First-principles data

MoV₂BaO₈ (C2/m, No. 12) by HSE06 → calculated least direct gap 1.48 eV
Rh₃V₂MgSb₃ (Cc, No. 9) by HSE06 → calculated least direct gap 1.18 eV, calculated band gap with spin-orbit coupling 1.15 eV, calculated least direct gap with spin-orbit coupling 1.17 eV
cubic double perovskite TaYbBa₂O₆ by HSE06+D3 → calculated least direct gap 5.09 eV
BaY2Te4 (Pnma) by HSE06 → calculated least direct gap 1.41 eV, calculated band gap with spin-orbit coupling 1.17 eV, calculated least direct gap with spin-orbit coupling 1.17 eV
Zn4PF5 (P1) by r²SCAN+rVV10 → calculated least direct gap 0.76 eV
Yb2Pt(BO3)2 (P-1) by HSE06 → calculated least direct gap 1.65 eV
Ga₂ZnTe₄ (I4̄2m, No. 121) by HSE06 → calculated least direct gap 1.35 eV, calculated band gap with spin-orbit coupling 0.99 eV, calculated least direct gap with spin-orbit coupling 1.05 eV [experiment: Ga2ZnTe4 (defect chalcopyrite, I-4): band gap 1.35 eV (298 K, structure assignment uncertain)]
K2Cu2MgCl6 (C2/m) by HSE06 → calculated least direct gap 3.75 eV, calculated band gap with spin-orbit coupling 3.73 eV
ordered In₀.₂₅Al₀.₇₅As (P4̄3m, No. 215) by HSE06 → calculated least direct gap 2.18 eV, calculated band gap with spin-orbit coupling 2.06 eV, density 4.26 g/cm³, energy above competing phases 12 meV/atom
RaN (C2/m, No. 12) by HSE06 → calculated least direct gap 0.91 eV, calculated band gap with spin-orbit coupling 0.88 eV
Os₂OBr₈ (C2/m, No. 12) by r²SCAN+rVV10 → calculated least direct gap 0.42 eV, calculated band gap with spin-orbit coupling 0.28 eV
ordered SrBr₁.₆Cl₀.₄ (P4/n, No. 85) by r²SCAN+rVV10 → calculated least direct gap 5.20 eV
ordered Hg₀.₅Cd₀.₅Se (P3m1, No. 156) by r²SCAN+rVV10 → calculated least direct gap 0.10 eV, calculated band gap with spin-orbit coupling 0.00 eV
PbCO₃ (R32, No. 155) by HSE06 → calculated least direct gap 5.09 eV [experiment: PbCO3 (Pnma): band gap 4.4 eV]
SnHgRb₂Te₄ (I4̄2m, No. 121) by HSEsol → calculated least direct gap 1.67 eV, calculated band gap with spin-orbit coupling 1.01 eV, density 5.85 g/cm³, energy above competing phases -16 meV/atom
CrBaF₄ (C2/m, No. 12) by r²SCAN+U → calculated least direct gap 3.63 eV
Ca₂Sb₂O₇ (Fd3̄m, No. 227) by HSE06 → calculated least direct gap 1.44 eV, calculated band gap with spin-orbit coupling 1.44 eV, calculated least direct gap with spin-orbit coupling 1.44 eV [experiment: Ca2Sb2O7 (weberite, Imma): band gap 3.9 eV]
HgAgSI (Pmma, No. 51) by r²SCAN+rVV10 → calculated least direct gap 1.76 eV, calculated band gap with spin-orbit coupling 1.62 eV
K2UGeTe4 (P2/m) by r²SCAN+rVV10 → calculated least direct gap 0.73 eV
Mn₃NaCl₈ (C2/m, No. 12) by r²SCANh → calculated least direct gap 1.08 eV, density 2.68 g/cm³, energy above competing phases 20 meV/atom
AlNaOS (Pmc2₁, No. 26) by HSE06 → calculated least direct gap 5.14 eV, calculated band gap with spin-orbit coupling 4.72 eV
InAgCs₂Cl₆ double perovskite by rVV10 → calculated least direct gap 0.80 eV
Mo₃W₈Te₆S₁₆ (P321, No. 150) by HSE06+D3 → calculated least direct gap 1.21 eV, calculated band gap with spin-orbit coupling 1.15 eV, density 7.93 g/cm³, energy above competing phases 33 meV/atom
ReKBr₆ (C2/c, No. 15) by HSE06 → calculated least direct gap 0.64 eV
NpFr₂Cl₆ (Fm3̄m, No. 225) by HSE06 → calculated least direct gap 3.66 eV
TiPoO₄ (Cmc2₁, No. 36) by HSEsol → calculated least direct gap 4.28 eV, calculated band gap with spin-orbit coupling 3.82 eV, density 7.29 g/cm³, energy above competing phases 37 meV/atom
anti-K2NiF4-type Ca₄As₂O by HSE06 → calculated least direct gap 2.20 eV
C₆H₁₅BrN₃NaO₃ (P31c, No. 159) by r²SCAN+rVV10 → calculated least direct gap 4.82 eV
α-MoZnO₄ by HSE06+D3 (remark: D3 may have made this false) → calculated least direct gap 5.35 eV [experiment: optical gap 3.96 eV (roughly, as the cut-off of a 2 mm thickness, at an unstated temperature, by optical transmission, on a single crystal)]
Na₃MnCO₇P (P2₁/m, No. 11) by HSE06 → calculated least direct gap 4.92 eV
sulvanite-type NbCu₃S₄ by HSE06 → calculated least direct gap 3.11 eV
GdS₃H₃ (P6₃/m, No. 176) by HSE06 → calculated least direct gap 3.00 eV